Q: What does LDA give for Al4 Au1 Sc5 [P4/mmm, No. 123]?
A: The density of states within about 0.4 eV of the Fermi level is 0.717 states/eV per atom.

Task: estimate the r2SCAN+rVV10 with HSE06 band edges result for P63mc ZnO(10-10) on P63mc AlN(10-10).
Answer: valence offset (film less substrate) -0.379 eV and conduction offset (film less substrate) -3.50 eV
Measurements on the interface of AlN with ZnO find a valence band offset of 0.4 eV (in size, film, ZnO grown by plasma-enhanced MBE, XPS) and a conduction band offset of 3.3 eV (AlN's edge is the higher, film, ZnO grown by plasma-enhanced MBE, XPS).

Task: estimate the HSE result for Hf1 N1 O3 Ta1 [Amm2, No. 38].
Answer: calculated least direct gap 3.95 eV and calculated band gap with spin-orbit coupling 3.49 eV
Measurements on Ta0.5Hf0.5N0.5O1.5 (alloy, P21/c) find a smallest direct gap of 2.66 eV (diffuse reflectance) and a band gap of 2.27 eV (diffuse reflectance).

Q: What does r²SCAN give for Ba6Ge2O [P21/c]?
A: The elastic constant (C44) is 16.5 GPa, the elastic constant (C55) is 12.5 GPa, the elastic constant (C66) is 13.8 GPa, the elastic constant (C15) is 0.3 GPa, the elastic constant (C25) is 1.0 GPa and the elastic constant (C35) is -2.0 GPa.

Task: estimate the r2SCAN+U+rVV10 result for the (001) surface of WOF4 [I4/m].
Answer: surface ionization energy 10.3 eV

Q: What does r2SCAN with HSE06 band edges give for the oxygen self-interstitial (O_i) in scheelite-type barium molybdate?
A: The transition level above valence band (0/-1) is 3.21 eV, the transition level below conduction band (0/-1) is 2.37 eV, the transition level above valence band (-1/-2) is 3.32 eV and the transition level below conduction band (-1/-2) is 2.26 eV.

Q: What does r²SCAN give for Zr2IrIn [P4/mmm]?
A: The plasma frequency is 3.50 eV, the rms Fermi velocity is 4.05 ×10⁵ m/s, the resistivity times mean free path is 18.0 ×10⁻¹⁶ Ω m², the lowest plasma frequency is 2.31 eV, the highest plasma frequency is 3.97 eV and the resistivity times mean free path along best axis is 14.2 ×10⁻¹⁶ Ω m².

Q: What does r2SCAN+rVV10 give for C14H5AsO5S2W [P-1, No. 2]?
A: The electrons per atom (filled shells, W 5d) is 5.2, the band centre from the valence band top (filled shells, W 5d) is -3.08 eV, the electrons per atom (filled shells, H 1s) is 0.7, the band centre from the valence band top (filled shells, H 1s) is -6.99 eV, the electrons per atom (filled shells, C 2p) is 2.6 and the band centre from the valence band top (filled shells, C 2p) is -5.71 eV.